## Sr4OBr6 [P63mc, No. 186]
r2SCAN+rVV10 results
electron density of states mass: 0.31 m_e
effective density of conduction states at 300 K: 4.4e+18 per cm³
distance to the next conduction band: 0.61 eV
hole mass: 6.5 m_e
hole density of states mass: 8.7 m_e
effective density of valence states at 300 K: 6.5e+20 per cm³

## PaPu4O10 [I4/m, No. 87]
r2SCAN+U results
theoretical whole band gap of the insulating spin: 3.81 eV

## iridium [P42/mnm, No. 136]
r2SCAN meta-GGA results
mean Bader basin volume (Ir): 14.4 Å³

## AlB2-type manganese diboride [P6/mmm, No. 191]
B3LYP results
Debye temperature: 855 K
lab value: Debye temperature = 630 K (calorimetric, low temperature, acoustic modes only convention, low-temperature heat capacity)

## rhombohedral barium titanium oxide [R3m, No. 160], bromine on the oxygen site (BrO), 1/21 substitution
r2SCAN meta-GGA results
theoretical widest gap near the Fermi level: 2.587 eV
theoretical gap between filled and empty levels: 0.000 eV
lab value: undoped BaTiO3 (tetragonal, P4mm): band gap = 3.26 eV (298 K)

## Nb6VCu [I4/mmm, No. 139]
r2SCAN meta-GGA results
energy of formation: 0.08 eV/atom

## Th2N2S [P-3m1, No. 164]
r2SCAN meta-GGA results
energy of formation: -2.27 eV/atom

## HgAlSbTe [R3m, No. 160]
HSE06 hybrid DFT results
theoretical band gap: 0.96 eV

## Y4CuSe3 [I4/mmm, No. 139]
r2SCAN meta-GGA results
unscreened plasma energy of free electrons: 2.95 eV
least unscreened plasma energy over polarisations: 2.47 eV
lowest plasmon: 15.18 eV
sunlight absorbed by an opaque piece: 56 %
daylight through a 10 nm film: 49 %
width of hyperbolic range: 0.00 eV

## KBiP2Se6 [P21, No. 4]
r2SCAN+rVV10 and r2SCAN results
remark: signs depend on the cell's orientation
piezoelectric strain coefficient (d34): -4.5 pC/N
piezoelectric strain coefficient (d36): -12.6 pC/N

## FeCo2Pt4Ni [P2/m, No. 10], under biaxial strain of -0.5% in the (100) plane
N12 results
net moment: 1.04 μB/atom

## PrAuSn [P63/mmc]
r2SCAN meta-GGA results
interband ε2 (0.5 eV): 19
interband ε2 (0.75 eV): 61
interband ε2 (1 eV): 33
interband ε2 (1.25 eV): 25
interband ε2 (1.5 eV): 28
interband ε2 (2 eV): 15

## Co4Pd [I4/m, No. 87]
r2SCAN+rVV10 results
energy of formation: 0.06 eV/atom

## MgAl2SiN4 [Cmc21]
r2SCAN meta-GGA results
theoretical band gap: 4.39 eV

## Cs3Hg2Cl2F5 [I4/mmm, No. 139]
r2SCAN+rVV10 results
field gradient Vzz (Cl): 14.1 ×10²¹ V/m²
field gradient's asymmetry (Cl): 0.00
quadrupole coupling size (Cl): 27.9 MHz
highest NQR line (Cl): 13.9 MHz

## LiCa2RuO6 [P21/c, No. 14], neutral ruthenium-on-lithium antisite (RuLi), supercell of 40 atoms
BLYP results
density of states within about 0.4 eV of the Fermi level: 0.481 states/eV per atom
spin polarisation near the Fermi level: 39.46 %
net spin moment of the cell: 7.847 μB
largest spin moment on one atom: 1.103 μB

## Rh2O3(II)-type aluminium oxide
r2SCAN + spin-orbit coupling results
valence spin splitting: 0.00 meV
valence spin splitting coefficient α: 0.00 eV Å
conduction spin splitting: 0.00 meV
conduction spin splitting coefficient α: 0.00 eV Å

## V5IrPt4 [P4/mmm, No. 123]
r2SCAN meta-GGA results
log moment slope with log volume: 5.51
hydrostatic bulk modulus: 226 GPa

## monoclinic lanthanum dititanate
PBE+D3 results
lattice constant a: 7.770 Å
lattice constant b: 5.555 Å
lattice constant c: 13.083 Å
cell angle β: 98.58 degrees
lab value: a = 7.81, b = 5.55, c = 13.02 Å (X-ray diffraction, on the paper's own axes)

## orthorhombic Sr3GeO(010) with a bcc niobium(100) overlayer
r2SCAN+rVV10 results
shortest distance across: 2.15 Å
interface dipole: 1.77 eV

## SrMnTeO6 [P312, No. 149]
PET-OMat-S (machine-learned potential) results
bulk modulus: 95 GPa

## K2SnS3 [P-1]
r2SCAN+rVV10 results
field gradient Vzz (Sn): -14.0 ×10²¹ V/m²
field gradient's asymmetry (Sn): 0.96

## Hg3Tl4S2 [C2/m, No. 12]
r2SCAN+rVV10 results
energy of formation: -0.20 eV/atom

## Co2Ag2Cu [R3m, No. 160]
r2SCAN meta-GGA results
theoretical band gap: 0.00 eV